MACE-MPA-0+D3(BJ) (machine-learned potential) gives monoclinic K2CaCd2Te4 (space group C2/m, monoclinic) (remark: without LO-TO splitting) a highest phonon wavenumber at q = 0 (without LO–TO splitting) of 183 cm-1.
PBE0-1/3+SOC predicts that hexagonal BiTeF (space group P63mc, hexagonal) (+1% biaxial strain in the (0001) plane) (remark: without LO-TO splitting) has a highest phonon wavenumber at q = 0 (without LO–TO splitting) of 213 cm-1.
r2SCAN predicts that tetragonal Ba3Lu2O6 (space group I4/mmm, tetragonal) (remark: without LO-TO splitting) has a highest phonon wavenumber at q = 0 (without LO–TO splitting) of 578 cm-1.
PBEsol predicts that tetragonal LuFeSi (space group I4/mmm, tetragonal) (remark: without LO-TO splitting) has a highest phonon wavenumber at q = 0 (without LO–TO splitting) of 389 cm-1.
PET-OMat-S (machine-learned potential) predicts that LiRuPdIn (space group F-43m) (remark: without LO-TO splitting) has a highest phonon wavenumber at q = 0 (without LO–TO splitting) of 355 cm-1.
r2SCAN gives V2Co21B6 (space group Fm-3m) (remark: without LO-TO splitting) a highest phonon wavenumber at q = 0 (without LO–TO splitting) of 593 cm-1.
r2SCAN gives monoclinic Ag2Ga2GeO6 (space group C2/m, monoclinic) (remark: without LO-TO splitting) a highest phonon wavenumber at q = 0 (without LO–TO splitting) of 672 cm-1.
PET-OMAD-S (machine-learned potential) predicts that TaNb2Mo2Rh (space group I4mm) (at 8 GPa) (remark: without LO-TO splitting) has a highest phonon wavenumber at q = 0 (without LO–TO splitting) of 266 cm-1.
r²SCAN+U predicts that Al19CrO30 (space group P1) (remark: without LO-TO splitting) has a highest phonon wavenumber at q = 0 (without LO–TO splitting) of 888 cm-1.
r2SCAN gives tetragonal LuCoSi (space group P4/nmm, tetragonal) (remark: without LO-TO splitting) a highest phonon wavenumber at q = 0 (without LO–TO splitting) of 374 cm-1.
r2SCAN gives tetragonal Ag4TiTe4 (space group I-42m, tetragonal) (remark: without LO-TO splitting) a highest phonon wavenumber at q = 0 (without LO–TO splitting) of 247 cm-1.
MACE-MPA-0 (machine-learned potential) gives tetragonal LaRhSb2 (space group P4/nmm, tetragonal) (remark: without LO-TO splitting) a highest phonon wavenumber at q = 0 (without LO–TO splitting) of 165 cm-1.
Measurements on MnTe (F-43m) find a highest zone-centre phonon of 190 cm⁻¹ (film, 17 K, Raman scattering). HSE06 predicts that zinc blende MnTe (remark: without LO-TO splitting) has a highest phonon wavenumber at q = 0 (without LO–TO splitting) of 178 cm-1.
PET-MAD-S 1.6 (machine-learned potential) predicts that rhombohedral YZrP2 (space group R-3m, rhombohedral) (remark: without LO-TO splitting) has a highest phonon wavenumber at q = 0 (without LO–TO splitting) of 314 cm-1.
r2SCAN predicts that BiSnSbO6 (space group P-31c) (remark: without LO-TO splitting) has a highest phonon wavenumber at q = 0 (without LO–TO splitting) of 664 cm-1.
SOGGA predicts that hexagonal ScRh3B2 (space group P6/mmm, hexagonal) (remark: without LO-TO splitting) has a highest phonon wavenumber at q = 0 (without LO–TO splitting) of 671 cm-1.
PBEsol predicts that tetragonal IrPtCu2 (space group P4mm, tetragonal) (remark: without LO-TO splitting) has a highest phonon wavenumber at q = 0 (without LO–TO splitting) of 245 cm-1.
r2SCAN predicts that monoclinic Li2GaRhO4 (space group P2/m, monoclinic) (remark: without LO-TO splitting) has a highest phonon wavenumber at q = 0 (without LO–TO splitting) of 576 cm-1.
r²SCAN+U predicts that rhombohedral Ni2MnGeO6 (space group R3, rhombohedral) (remark: without LO-TO splitting) has a highest phonon wavenumber at q = 0 (without LO–TO splitting) of 718 cm-1.
PET-OMAD-S (machine-learned potential) predicts that monoclinic Cs2Se5 (space group C2/m, monoclinic) (remark: without LO-TO splitting) has a highest phonon wavenumber at q = 0 (without LO–TO splitting) of 257 cm-1.
PBEsol gives Cs6TaNbSe8 (space group P-43m) (remark: without LO-TO splitting) a highest phonon wavenumber at q = 0 (without LO–TO splitting) of 314 cm-1.
MACE-MPA-0 (machine-learned potential) predicts that Cr5Co (space group Cmmm) (remark: without LO-TO splitting) has a highest phonon wavenumber at q = 0 (without LO–TO splitting) of 248 cm-1.
PBEsol gives orthorhombic Mg5Ag3 (space group Cmmm, orthorhombic) (remark: without LO-TO splitting) a highest phonon wavenumber at q = 0 (without LO–TO splitting) of 325 cm-1.
PET-MAD-S 1.6 (machine-learned potential) gives Sr4Zn3Ga (space group Pmm2) (remark: without LO-TO splitting) a highest phonon wavenumber at q = 0 (without LO–TO splitting) of 198 cm-1.